Calculated properties

With r²SCAN and r²SCAN+rVV10, we obtain for C14H18O12S2Zn [P-1] an electronic permittivity of 2.93, an ionic permittivity of 1.50, a refractive index of 1.71, a birefringence of 0.333, a reflectance below the gap of 0.069 and an electronic polarisability of 40.0 Å³ per formula unit.
Calculations on RbTlNpF6 [P-31c] with r²SCAN+U yield an other spins edge below the valence band top of 1.35 eV and an other spins edge above the conduction band bottom of 0.24 eV.
Calculations on intermetallic Mo6RuGa [Pm-3] with r2SCAN yield a volume of 15 Å³ per atom.
Calculations on Ni migration by the interstitial mechanism in GaAs (zinc-blende, charge 0) with RPA+ on r²SCAN's orbitals yield a migration barrier (in all three dimensions) of 0.45 eV.
Calculations on strontium calcium fluoride (SrCa2F7) [Cm] with r²SCAN+SOC yield a magnetic anisotropy constant of 0.022 MJ/m³, a magnetic anisotropy energy of 0.019 meV per magnetic atom and a spin magnetisation of 0.09 T.
Calculations on LiV3Co4Sb4 [I-42m] with HSE06 yield a calculated band gap of 1.3 eV.
With r2SCAN, we obtain for lanthanum ruthenium zinc carbide (LaRu2Zn2C) [P4/mmm] (remark: metallic, and in good metals electrons carry most of the heat) a bulk over shear modulus of 1.73, a longitudinal sound speed of 5.73 km/s, a transverse sound speed of 3.27 km/s, a mean sound speed of 3.64 km/s, a Debye temperature of 432 K and a minimum lattice thermal conductivity of 1.1 W/(m K).
With r2SCAN, we obtain for barium rhenium sulfide (Ba2Re6S11) [R-3c] a calculated band gap of 1.6 eV.
With r²SCAN+rVV10, we obtain for P4/mmm FePt(001) on Imma Zn2SnO4(001) [spinel (100)] a shortest distance across of 1.89 Å and an interface dipole of 0.648 eV.
With r2SCAN, we obtain for CoRh2InB [P4/mmm] a net magnetic moment of 0.0 μB per atom.
With r2SCAN, we obtain for β-SnLi a resistivity rise at 300 K of 0.35 % per K, a resistivity at 77 K of 4.0 μΩ cm, a resistivity of 8nm wire along best of three axes at 300 K of 45 μΩ cm, a current weighted mean free path at 300 K of 10 nm, a Drude lifetime at 300 K of 9.7 fs and an electronic thermal conductivity by Wiedemann Franz at 300 K of 34 W/(m K).
Calculations on hafnium titanium iron antimonide (Hf8Ti2FeSb5) [I422] with r2SCAN yield a net magnetic moment of 0.1 μB per atom.
Calculations on bismuth cobalt aluminum oxide (Bi4CoAl7O18) [P2] with r²SCAN+U yield an energy above hull of 7 meV/atom, a density of 6.37 g/cm³ and a formation energy with spin-orbit coupling of -2.503 eV/atom.
With r²SCAN+rVV10, we obtain for C3H7O8Yb [P-1] an elastic constant (C11) of 160 GPa, an elastic constant (C12) of 10.8 GPa, an elastic constant (C13) of 30.5 GPa, an elastic constant (C22) of 28.5 GPa, an elastic constant (C23) of 14.0 GPa and an elastic constant (C33) of 39.2 GPa.
With r²SCAN+rVV10, we obtain for gallium telluride (Ga2Te5) [Cmc2_1] (at a temperature of 300 K) a frequency below which heat is carried in 100 nm grains (50%) of 41 cm-1 and a frequency below which heat is carried in 100 nm grains (90%) of 95 cm-1.
Calculations on ordered Sb2Se0.5Te2.5 [Imm2] with r²SCAN-L yield a density of states within about 0.2 eV of the Fermi level of 0.586 states/eV per atom.
With r2SCAN, we obtain for CdAl4As4Se [R3m] an electrons per atom (filled shells, Cd 4d) of 10, a band centre from the valence band top (filled shells, Cd 4d) of -8.22 eV, an electrons per atom (filled shells, Al 3p) of 1.7, an electrons per atom (filled shells, As 4s) of 1.4, a band centre from the valence band top (filled shells, As 4s) of -10.63 eV and an electrons per atom (filled shells, As 4p) of 3.9.
Calculations on Tl3SeF [P2_1/m] with r²SCAN+rVV10 yield a mean electron effective mass of 0.26 electron masses.
With r²SCAN+U, we obtain for VAmSiO5 [P-1] an electrons per atom (filled shells, Am 6d) of 1.0, a band centre from the valence band top (filled shells, Am 6d) of -5.22 eV, an electrons per atom (filled shells, Am 5f) of 6.3, a band centre from the valence band top (filled shells, Am 5f) of -0.53 eV, an electrons per atom (filled shells, V 3d) of 3.1 and a band centre from the valence band top (filled shells, V 3d) of -2.77 eV.
Calculations on CuCrO2 [R-3m] with PBE+U (remark: in its own antiferromagnetic order) yield a net magnetic moment of 0.0 μB per atom.
With r²SCAN+U, we obtain for the ilmenite-type TiNiO3(10-14) surface (O termination above 2 O) a surface energy of 1.1 J/m².
In experiments on LiSO3F (C2/m), the volume is 13.50 Å³/atom (diffraction). With r²SCAN+rVV10, we obtain for LiSO3F [C2/m] a volume of 12 Å³ per atom.
With vdW-DF2, we obtain for SrHfPtAs2 [I-4m2] a formation energy of -0.9 eV per atom.
With r2SCAN, we obtain for calcium bismuth oxide (CaBi4O9) [P2/c] a rms displacement at 298 K (Ca, a) of 0.088 Å, a rms displacement at 298 K (Ca, b) of 0.093 Å, a rms displacement at 298 K (Ca, c) of 0.087 Å, a rms displacement at 298 K (Bi, a) of 0.077 Å, a rms displacement at 298 K (Bi, b) of 0.084 Å and a rms displacement at 298 K (Bi, c) of 0.072 Å.
With r2SCAN, we obtain for intermetallic MnPt12Ga3 [P4/mmm] a net magnetic moment of 0.0 μB per atom.
Calculations on ThSi2-type YSi2 [I4_1/amd] (species: N2 O2) with r2SCAN yield an energy given off on taking up N2 of 4.52 eV per molecule, a mass that the first step takes up as N2 of 35.4 %, an energy given off on taking up O2 of 10.35 eV per molecule and a mass that the first step takes up as O2 of 11.0 %.
Calculations on barium strontium bismuth selenide (Ba2Sr2Bi2Se) [I4/mmm] with r²SCAN+rVV10 yield a gap slope with pressure of -42.0 meV/GPa, a calculated gap slope with log volume of 1.32 eV and a hydrostatic bulk modulus of 31.3 GPa.
Calculations on manganese nitride (MnN) [I4/mmm] (biaxially strained by +2% in the (001) plane, cell otherwise fixed) with PBEsol yield a mean in-plane stress, positive in tension of 10.14 GPa.
Calculations on Sc2FeIr5B2 [P4/mbm] with r2SCAN yield a states at the Fermi level of 0.24 per eV per atom.
Calculations on cubic ScPtSb(100) on top of trigonal CaMg2Sb2(10-11) with r²SCAN+rVV10 yield a work of separation of 1.17 J/m², a shortest distance across of 2.62 Å and an interface dipole of 0.85 eV.
With r2SCAN, we obtain for Ag3Bi [Pmmn] a states at Fermi level with spin-orbit coupling of 0.28 per eV per atom.
Calculations on CrAlSi [Fdd2] with r2SCAN (remark: metallic, and in good metals electrons carry most of the heat) yield a bulk over shear modulus of 1.45, a longitudinal sound speed of 8.30 km/s, a transverse sound speed of 4.98 km/s, a mean sound speed of 5.50 km/s, a Debye temperature of 702 K and a minimum lattice thermal conductivity of 1.9 W/(m K).